DFT results

At the r2SCAN+U level, Ca₂CrO₆Rh [P2₁/c, #14] shows a magnetization of 0.11 T and a degree of spin polarisation at the Fermi energy of 100 %.

According to r2SCAN meta-GGA, Be₂PtZr₂ [P4/mbm, #127] has a V/N of 15.1 Å^3/atom.

At the r2SCAN with HSE06 band edges level, Li on Si's site in Rb2Li2SiO4 [P-1] (in the growth that favours it most) (remark: further charges may be stable) shows a defect formation energy at mid-gap of 1.54 eV.

At the r2SCAN+DMFT at 600 K with a fixed double counting, paramagnetic level, CPV₂ MAX phase shows a DMFT-calculated electronic gap of the paramagnet of 0.0 eV, a mass enhancement m*/m from DFT+DMFT of 1.20, a Sommerfeld constant per formula unit calculated within DMFT of 4.6 mJ/(mol K²), a highest DMFT-calculated instantaneous local moment along the quantization axis of 1.74 μB and a largest long-lived local moment along one axis in paramagnetic DMFT of 0.10 μB.

According to PET-MAD-S 1.6 (machine-learned potential), Ag₂AlH₆Na [Fm3̄m, #225] has a heat of formation of 0.36 eV/atom.

According to HSE06 hybrid DFT, orthorhombic-I ZrO2 [Pbca] has a computed min. direct gap of 5.52 eV and a computed band gap including spin-orbit coupling of 5.38 eV. In experiments on ZrO2 (P21/c), the band gap is 5.5 eV. In experiments on ZrO2 (monoclinic, P21/c), the smallest direct gap is 5.3 eV (electron energy loss spectroscopy).

At the r2SCAN meta-GGA level, NiPd2AuAl4 [R-3m] shows an interband contribution to ε2 at 3 eV of 13 and an interband contribution to ε2 at 5 eV of 6.0.

According to r2SCAN+rVV10, the trigonal PtSe₂(0001)/tetragonal Nb₄O₅(201) interface has an interfacial work of separation of 1.16 J/m2, a shortest film–substrate distance of 2.55 angstrom and a work function difference (PtSe₂ minus Nb₄O₅) of 1.41 eV.